{"compound": "Na2Co5I12", "space_group": "P2/m", "method": "r2SCAN+U", "theoretical Eg (direct) [eV]": 2.04}
{"compound": "6H-SiC", "system": "input structure in space group P63mc", "method": "HSEsol", "theoretical direct band gap [eV]": 4.117, "lab value": "SiC (3C, F-43m): smallest direct gap 5.8 eV (X5v-X1c critical point transition, assigned with band calculation, reflectivity)"}
{"compound": "ScInAlN3", "space_group": "No. 156", "system": "uniaxial [0001] strain of +1%", "method": "PET-OMat-S (machine-learned potential)", "lowest zone-center optical phonon frequency (negative if imaginary) [cm⁻¹]": 119.9}
{"compound": "Ru2RhAg", "space_group": "No. 156", "method": "PBEsol", "density of states N(E) averaged over approximately EF ± 0.2 eV [states/eV per atom]": 1.042, "Fermi-surface average of vF [10⁵ m/s]": 4.079, "GH [GPa]": 104.8, "Young's modulus (Voigt–Reuss–Hill average) [GPa]": 274.8, "C11 [GPa]": 464.3, "C12 [GPa]": 189.3}
{"compound": "hcp Hf", "space_group": "P63/mmc", "system": "at 4 GPa", "method": "CHGNet 0.3.0 (machine-learned potential)", "lowest zone-center optical phonon frequency (negative if imaginary) [cm⁻¹]": 36.21}
{"compound": "ZrF2", "space_group": "No. 139", "method": "PBEsol", "density of states N(E) averaged over approximately EF ± 0.2 eV [states/eV per atom]": 0.624, "Fermi-surface average of vF [10⁵ m/s]": 2.837, "polarization-averaged intraband plasma energy [eV]": 3.585, "intraband plasma energy for polarisation parallel to the basal plane [eV]": 2.502, "ħω_p,c [eV]": 5.102, "orientation-averaged ρλ product [10⁻¹⁶ Ω m²]": 12.54}
{"compound": "Sc2CI2", "space_group": "No. 166", "method": "optB86b-vdW", "magnetic moment per atom [Bohr magnetons per atom]": 0.00}
{"compound": "Na2BaSe2", "space_group": "No. 36", "method": "r2SCAN+rVV10", "theoretical VBM–CBM gap [eV]": 2.67}
{"compound": "half-Heusler MgNiBi", "space_group": "No. 216", "method": "PBEsol", "line resistivity at 8 nm linewidth and 300 K (square cross-section) [μΩ·cm]": 21.0}
{"compound": "CaLaH5", "space_group": "No. 160", "method": "r2SCAN", "mean atomic volume [A^3/atom]": 12.1}
{"compound": "NaBaCuO3", "space_group": "No. 63", "method": "HSE06", "theoretical VBM–CBM gap [eV]": 1.71}
{"compound": "L12 YPd3", "method": "PBE", "ρ [g/cm3]": 9.63, "decomposition energy (negative if stable) [meV per atom]": -163, "cohesion energy [eV atom⁻¹]": 4.69, "density of states at the Fermi energy [per eV per atom]": 0.44}
{"compound": "PbFCl-type BiOBr", "system": "isolated sheet, layer number N = 1", "method": "r2SCAN+D3(BJ)", "mean distance to the closest neighbouring atom [Å]": 2.608, "thickness t measured between outermost atomic centres [Å]": 5.700, "unit cell dimension a [Å]": 3.900}
{"compound": "Zr6NiSn2", "space_group": "P-62m", "system": "no spin", "method": "r2SCAN", "ρ [g/cm3]": 7.23, "cohesion energy [eV atom⁻¹]": 5.52, "density of states at the Fermi energy [per eV per atom]": 0.82}
{"compound": "DyIr3B2", "space_group": "No. 191", "method": "r2SCAN with the coupling to phonons", "electronic heat capacity coefficient γel (r2SCAN functional) [mJ/(mol K²)]": 8.49}
{"compound": "LiTlSnP2", "space_group": "No. 115", "method": "MACE-MPA-0 (machine-learned potential)", "lowest zone-center optical phonon frequency (negative if imaginary) [cm⁻¹]": 36.02}
{"compound": "VCrP", "space_group": "No. 129", "method": "PBE", "maximum atomic magnetic moment μ_max [Bohr magnetons]": 0.62, "magnetization [T]": 0.00, "magnitude of the spin polarization at the Fermi level [%]": 0.0, "E(lowest non-FM order) − E(FM) [meV per magnetic atom]": -17}
{"compound": "B1 ScSb", "method": "revTPSS", "density of states N(E) averaged over approximately EF ± 0.2 eV [states/eV per atom]": 0.176, "Fermi-surface average of vF [10⁵ m/s]": 7.041, "GH [GPa]": 38.91, "Young's modulus (Voigt–Reuss–Hill average) [GPa]": 98.53, "C11 [GPa]": 171.2, "C12 [GPa]": 19.70}
{"compound": "YZn6Ga2", "space_group": "P4/mmm", "method": "r2SCAN+rVV10", "majority-minus-minority spin polarisation of the current [%]": 0.0, "rms Fermi velocity [10⁵ m/s]": 10.04, "minimum plasma frequency over all directions [eV]": 5.80, "resistivity × mean free path (ρλ) [10⁻¹⁶ Ω m²]": 15.1, "ρλ along the best axis [10⁻¹⁶ Ω m²]": 14.2, "highest ρλ among the transport axes [10⁻¹⁶ Ω m²]": 15.7}
{"compound": "Rb4IBr3", "space_group": "Pm-3m", "method": "PBEsol", "speed of sound (longitudinal, polycrystalline) [km s⁻¹]": 2.489, "polycrystalline transverse sound velocity [km s⁻¹]": 1.359, "Debye characteristic temperature from elastic data [K]": 129.4}
{"compound": "YFe2B2", "space_group": "I4/mmm", "method": "r2SCAN", "formation energy per atom [eV atom⁻¹]": -0.34}
{"compound": "In4Sb3Te", "space_group": "P-43m", "method": "PBEsol", "mean linear thermal expansion coefficient at 300 K (full QHA, PBEsol) [ppm/°C]": 1.6, "PBEsol percentage of the other modes' thermal expansion cancelled at 300 K by phonons that stiffen on expansion [%]": 84}
{"compound": "TiSi3C3Sn", "space_group": "P3m1", "method": "PBE", "density of states N(E) averaged over approximately EF ± 0.2 eV [states/eV per atom]": 0.309, "spin polarization P close to the Fermi level [%]": 21.42, "largest local spin magnetic moment μ_spin [Bohr magnetons]": 0.085}
{"compound": "TlGeCl3", "space_group": "No. 160", "method": "r2SCAN", "ρ [g/cm3]": 2.88, "cohesion energy [eV atom⁻¹]": 2.96}
{"compound": "Na4HI3", "space_group": "Pm-3m", "method": "PBE", "mean atomic volume [A^3/atom]": 32.0}
{"compound": "barytocalcite Ba0.5Ca0.5CO3", "method": "a hybrid's calculation of manganese's light (HSE06 ΔSCF on r2SCAN+U's structure, scaled to measurement)", "emission energy Eem of Mn²⁺ [eV]": 2.13}
{"compound": "CsLaHf2O6", "space_group": "No. 26", "method": "HSE06", "theoretical VBM–CBM gap [eV]": 5.06}
{"compound": "ZrMo3Fe3Si6", "space_group": "No. 35", "method": "PW91", "remark": "not the ground state", "magnetic moment per atom [Bohr magnetons per atom]": 0.47}
{"compound": "ZnBe5N4", "space_group": "P3m1", "method": "r2SCAN", "formation energy per atom [eV atom⁻¹]": -0.96}
{"compound": "SrBe2N2", "space_group": "I4/mcm", "method": "PBE", "rigidity modulus [GPa]": 67.6, "tensile modulus [GPa]": 167}
{"compound": "Mg4Rh7As6", "space_group": "No. 229", "method": "PBE", "ρ [g/cm3]": 7.78, "decomposition energy (negative if stable) [meV per atom]": -95, "cohesion energy [eV atom⁻¹]": 4.39, "density of states at the Fermi energy [per eV per atom]": 0.37}
{"compound": "ordered Mg0.75Cd0.25O", "space_group": "No. 221", "method": "BLYP", "remark": "doubtful", "orientationally averaged effective hole mass (harmonic average) [m₀]": 0.697}